Q: What does r²SCAN+rVV10 give for TlScSe2 [R-3m]?
A: The mean atomic volume is 25.6 Å3/atom.

Task: estimate the DFT-r2SCAN result for β′-MgAg.
Answer: mean atomic volume 18.0 Å3/atom
Experimentally, it has a volume of 18.16 Å³/atom (diffraction).

Q: What does DFT-r2SCAN give for CdI2-type PdTe2?
A: The mean atomic volume is 25.1 Å3/atom.
As measured, PdTe2 (P-3m1) has a volume of 23.90 Å³/atom (113 K, diffraction).

Q: What does r²SCAN+rVV10 give for 2H delafossite AgInO2?
A: The mean atomic volume is 14.6 Å3/atom.
When AgInO2 (R-3m) is measured, the volume is 14.63 Å³/atom (diffraction).

Task: estimate the GFN1-xTB (tight binding) result for luzonite-type AlGa3As4.
Answer: mean atomic volume 23.4 Å3/atom

Task: estimate the DFT-r2SCAN result for Cr8As3P [P4mm].
Answer: mean atomic volume 15.1 Å3/atom

Task: estimate the EAM (force field) result for face-centered cubic Pb.
Answer: mean atomic volume 30.3 Å3/atom
As measured, Pb (Fm-3m) has a volume of 30.33 Å³/atom (diffraction).

Q: What does PET-OMat-S (machine-learned potential) give for the calcium zinc phosphide CaZn2P2 [P-3m1] (-1% uniaxial strain along [0001])?
A: The mean atomic volume is 19.3 Å3/atom.
As measured, unstrained CaZn2P2 (P-3m1) has a volume of 19.31 Å³/atom (diffraction).